Simulation summary

r²SCAN+rVV10 predicts that LuTlSe$_2$ (No. 166) has an electron effective mass in the ab plane of 1.1 m₀ and an effective mass of electrons along the crystallographic c axis of 0.57 m₀.

DFT-PBEsol gives Ga$_2$NbMg (No. 123) a V/N of 16 Å³ per atom.

hybrid DFT (HSE06) predicts that CoO$_2$ (No. 58) has a calculated bandgap energy of 0.6 eV.

DFT (r2SCAN) gives antifluorite Na$_2$O a V/N of 14 Å³ per atom. When it is measured, the volume is 14.25 Å³/atom (diffraction).